rhombohedral NaYSe2 (No. 166) | r2SCAN+rVV10 | E_f: -2.00 eV atom⁻¹
triclinic C26H22CuN8O12 (No. 2) | r2SCAN+rVV10 | E_f: -0.34 eV atom⁻¹
triclinic Ga4Al6BiSb7As2 (No. 1) | r2SCANh | E_f: -0.31 eV atom⁻¹
monoclinic K3NpBr6 (No. 14) | r2SCAN+rVV10 | E_f: -1.96 eV atom⁻¹
anti-ReO3 copper(I) nitride | PBE+D3 | E_f: 0.40 eV atom⁻¹ [lab value: formation enthalpy = 18 kcal/mol (298 K)]
tetragonal MgBeSi2As4 (No. 82) | PET-OMAD-S (machine-learned potential) | E_f: -0.20 eV atom⁻¹
tetragonal Ti2Cu3 (No. 139) | r2SCAN | E_f: -0.10 eV atom⁻¹ [lab value: formation enthalpy = -46.8 kJ/mol (calorimetry)]
AlSBr (P213) | r2SCAN | E_f: -1.25 eV atom⁻¹